crystal; space group; system; functional; remark; result; observed
MgGeN2; I-42d, No. 122; -; PET-OMAD-S+D3(BJ) (machine-learned potential); -; "elastic constant C44 133.8 GPa; Poisson's ratio νH in the Hill approximation 0.292; polycrystalline longitudinal elastic wave velocity vl 7.595 km/s; speed of sound (shear waves, polycrystal) 4.116 km/s; θD^el 605.1 K"; -
TiSnI8; P2, No. 3; -; HSE06 hybrid DFT; -; calculated minimum direct band gap 1.299 eV; -
NiPS; C2/c; -; r2SCAN meta-GGA; -; net magnetic moment μ 0.00 Bohr magnetons per atom; -
MoNCl3; P-1; -; HSE06 hybrid DFT; -; calculated bandgap 2.72 eV; -
LaSiGeTaO8; I-4m2, No. 119; (100) surface plane, 3.5 Å film; GGA-PBEsol; -; calculated minimum direct band gap 1.996 eV; -
rock salt CaS; Fm-3m, No. 225; -; GGA-PBEsol; without LO-TO splitting; ω_max(Γ) 230 cm^-1; highest zone-centre phonon 232 cm⁻¹ (infrared spectroscopy)
TiOF2; Cc, No. 9; -; r²SCAN+rVV10; -; volume 12.7 Å³/atom; -
HoCrO4; I41/amd; -; GGA-PBE; -; "shear modulus of elasticity 48 GPa; Young's modulus of elasticity 127 GPa"; -
WCsCl4; Cmcm, No. 63; -; r²SCAN+U; -; "maximum magnetic moment on an individual atom 1.89 μB; saturation magnetization 0.00 T; energy advantage of parallel spin alignment over the best alternative arrangement -46 meV per magnetic atom"; -
2H-GaAgO2; P6_3/mmc, No. 194; -; GGA-PBEsol; -; "a 2.988 Å; unit cell dimension c 12.34 Å; theoretical density 7.293 g/cm3; mean nearest-neighbour distance 2.018 Å"; -
AgAuSb; P4/nmm, No. 129; zinc dopant on a silver site, 1 in 8; DFT-LDA; -; electronic DOS in a window of about ±0.4 eV centered on the Fermi energy 0.296 states/eV per atom; -
TlCl; Cmcm; -; r²SCAN+rVV10; -; net magnetic moment μ 0.00 Bohr magnetons per atom; -
HfP; Fm-3m, No. 225; -; PBEsol with the coupling to phonons; -; Sommerfeld coefficient 3.22 mJ/(mol K²); -
BAlP2; P-4m2, No. 115; -; GGA-PBEsol; -; electron effective mass 0.43 m_0; -
moncheite (PtTe2); -; -; PET-OMAD-S (machine-learned potential); -; lowest zone-center optical phonon frequency (negative if imaginary) 105.3 cm^-1; -
rhombohedral NaN3; -; -; WC; -; electron effective mass 1.50 m_0; -